{"compound": "Al14V", "space_group": "P42/mnm", "method": "r2SCAN", "net magnetic moment μ [μB per atom]": 0.00}
{"compound": "MgNpBr6", "space_group": "C2/m", "method": "r2SCAN+rVV10", "net magnetic moment μ [μB per atom]": 0.00}
{"compound": "Fe5SiB2", "space_group": "I4/mcm", "method": "revTPSS", "net magnetic moment μ [μB per atom]": 1.12, "expt.": "net moment 1.13 μB/atom (at 5 K, from the magnetisation in 5 T, on a polycrystal)"}
{"compound": "Zn4Fe5", "space_group": "I4/mmm", "method": "r2SCAN", "net magnetic moment μ [μB per atom]": 1.44}
{"compound": "LiBe6I13", "space_group": "R-3", "method": "r2SCAN+rVV10", "net magnetic moment μ [μB per atom]": 0.00}
{"compound": "FeLaP2", "space_group": "P4/nmm", "method": "r2SCAN", "net magnetic moment μ [μB per atom]": 0.00}
{"compound": "CrMn15O32", "space_group": "C2/m", "method": "r2SCAN+U", "net magnetic moment μ [μB per atom]": 0.98}
{"compound": "Mg(IO3)2·H2O", "space_group": "P21/c", "method": "r2SCAN0", "net magnetic moment μ [μB per atom]": 0.00}
{"compound": "CuSeO3", "space_group": "P21/c", "method": "r2SCAN", "net magnetic moment μ [μB per atom]": 0.00, "expt.": "CuSeO3 (Pnma): saturation moment per atom 0.14 μB (powder, magnetometry)"}
{"compound": "NiN2O6", "space_group": "R-3", "method": "r2SCAN+U", "net magnetic moment μ [μB per atom]": 0.22}
{"compound": "Pd5Mn", "space_group": "Cmmm", "method": "r2SCAN", "remark": "the magnetic order is undecided", "net magnetic moment μ [μB per atom]": 0.92}
{"compound": "In6IrO12", "space_group": "R-3", "method": "r2SCAN", "net magnetic moment μ [μB per atom]": 0.00}